DFT-PBEsol predicts that In5Ga2Sb7 (I-4m2) has a V/N of 32.8 Å3/atom.

rMS-RPBEl gives Al2O3 (R3m) a V/N of 9.3 Å3/atom. Measurements on Al2O3 (R-3c) find a volume of 8.50 Å³/atom (diffraction).

PET-OMat-S (machine-learned potential) gives BaGa2Te4 (Cccm) a V/N of 36.9 Å3/atom.

DFT-PBEsol predicts that Ru3ZnSi2 (P4/mmm) (pressure: 3 GPa) has a V/N of 12.5 Å3/atom.

r2SCAN+SOC predicts that CsYSnCl6 (P312) (-1.5% isotropic strain within the (0001) plane) has a V/N of 37.8 Å3/atom.

SevenNet-0 (machine-learned potential) predicts that BaCoZnAl (R3m) has a V/N of 23.0 Å3/atom.

r2SCAN+rVV10 gives Cs2Ag3Br5 (C2/m) a V/N of 31.6 Å3/atom.

hybrid DFT (HSE06) predicts that Bi3Ni2CoO8 (Pmc21) has a V/N of 13.3 Å3/atom.